Simulation summary

compound & symmetry & case & method & result & experiment \\
\hline
Ga2AsP (112) [zincblende (110)] covered by WSe2 (0001) & - & - & r2SCAN+rVV10 with HSE06 band edges & Ev(WSe2) - Ev(Ga2AsP) 0.435 eV; Ec(WSe2) - Ec(Ga2AsP) 0.0910 eV & - \\
monoclinic Ni8Ir2Ge & C2/m & - & DFT-r2SCAN & V/N 11 A^3/atom & - \\
hexagonal ordered W0.5Mo0.5S2 & P-6m2 & +4.5% (0001) biaxial strain & N12-SX & theoretical band gap 0.4 eV & unstrained W0.5Mo0.5S2 (alloy, P63/mmc): band gap 1.4 eV (photoluminescence at ambient conditions) \\
K2CaHgF6 & P21/c & - & DFT-r2SCAN & energy separation ΔE to the next valence band 0.00 eV & - \\